Simulation summary

| Compound | Symmetry | Functional | ε_∞ (r2SCAN) | observed |
|---|---|---|---|---|
| wurtzite LiBr | - | r2SCAN meta-GGA | 2.65 | LiBr (Fm-3m): electronic permittivity = 3.16 (293 K) |
| B₃₁AsN₃₂ | Imm2, orthorhombic | r2SCAN meta-GGA | 4.44 | - |
| AgAl₃As₂Te₂ | P4̄m2, tetragonal | r2SCAN meta-GGA | 8.01 | - |
| Al2O3 | Cmc21 | r2SCAN meta-GGA | 2.44 | Al2O3 (phase not stated): electronic permittivity = 3.1 (square of refractive index) |
| Cd₄BeTe₅ | I4̄, tetragonal | r2SCAN meta-GGA | 7.46 | - |
| PrCuS₂ | P2₁/c, monoclinic | r2SCAN meta-GGA | 8.58 | - |
| CaB₄O₇ | Pnma, orthorhombic | r2SCAN meta-GGA | 3.03 | - |
| bridgmanite (MgSiO₃) | Pnma, orthorhombic | r2SCAN meta-GGA | 3.18 | MgSiO3 (Pbca): electronic permittivity = 2.66 (along c, 60 K, polarised infrared reflectance) |